Calculated properties

| Compound | Symmetry | Case | Theory | Remark | Result | measured |
|---|---|---|---|---|---|---|
| V6WMo5 | Immm | - | r²SCAN | - | bare intraband plasma frequency ħω_p 7.46 eV; lowest principal unscreened plasma frequency 7.18 eV; lowest plasmon frequency 11.29 eV; localized surface plasmon resonance quality factor −ε<sub>1</sub>/ε<sub>2</sub> at 633 nm 0.02; solar absorptance α<sub>s</sub> (opaque) 33 %; visible transmittance T<sub>vis</sub> at a film thickness of 10 nm 15 % | - |
| Cu<sub>3</sub>OF<sub>5</sub> | P1, No. 1 | - | HSE | - | calculated minimum direct band gap 1.52 eV | - |
| Hf2RuN3 | Immm | on the lattice of Hf2NbN3 | PET-MAD-S 1.6 (machine-learned potential) | - | minimum optical phonon frequency ω<sub>min</sub> at the Γ point (imaginary modes negative) -196.1 cm^-1 | - |
| TiNbFe<sub>4</sub> | P-3m1, No. 164 | - | r²SCAN | - | mean atomic volume 14 Å3/atom | - |
| Sm<sub>2</sub>O<sub>2</sub>(CN<sub>2</sub>) | P-3m1, No. 164 | point defect N<sub>O</sub> | r²SCAN with HSE06 band edges | - | zero-phonon line for electron capture in charge state 0 3.50 eV; reorganisation energy λ for electron capture by a centre of charge 0 0.82 eV; mean energy of the phonons coupled to electron capture by a center of charge 0 52 meV; lower limit of the Huang-Rhys parameter for electron capture at q = 0 15.7; classical barrier for electron capture by multiphonon emission at a center of charge 0 2.18 eV; PL peak position for radiative electron capture by the 0 charge state 2.68 eV | - |
| Al2PuCl8 | C2/c | - | HSE | - | calculated minimum direct band gap 2.42 eV | - |
| Eu<sub>2</sub>PBr | R-3m, No. 166 | - | r²SCAN+rVV10 | - | magnetization M 3.5 Bohr magnetons per atom | - |
| Tl<sub>3</sub>Mn<sub>2</sub>SnBr<sub>9</sub> | P-3m1, No. 164 | - | r²SCAN+U+rVV10 | - | E<sub>hull</sub> 81 meV per atom; ρ 5.35 g/cm³; formation enthalpy with spin-orbit coupling -0.948 eV per atom | - |
| HInO2 | R3m | - | GGA-PBEsol | - | mean atomic volume 11 Å3/atom | HInO2 (Pmn21): volume = 9.80 Å³/atom (diffraction) |
| CsKZn<sub>2</sub>As<sub>2</sub> | P-3m1, No. 164 | - | GGA-PBEsol | - | bulk elastic modulus 34 GPa | - |
| Au<sub>7</sub>Sn | Fm-3m, No. 225 | - | GGA-PBEsol | - | minimum optical phonon frequency ω<sub>min</sub> at the Γ point (imaginary modes negative) 38.77 cm^-1; total EPC strength λ 0.429; electron MFP at 300 K 9.403 nm | - |
| Ca<sub>2</sub>ZnSbN | P4/mmm, No. 123 | holes in the valence band | r²SCAN with spin–orbit coupling | The undoped crystal's own electrons and holes change the coefficient by 10 μV/K or more up to 10²¹ per cm³ at 300 K, up to 10²¹ at 600 K and up to 10²¹ at 900 K, and the second set's often at heavier doping and lower temperature too. Those values hang on the overlap, and on giving electrons and holes the same relaxation time. r2SCAN can close a real gap. HSE06 gives these bands no gap | peak thermoelectric power factor per relaxation time at 300 K 2.0 ×10¹⁰ W/(m K² s); peak thermoelectric power factor per relaxation time at 600 K 6.3 ×10¹⁰ W/(m K² s); peak thermoelectric power factor per relaxation time at 900 K 9.9 ×10¹⁰ W/(m K² s) | - |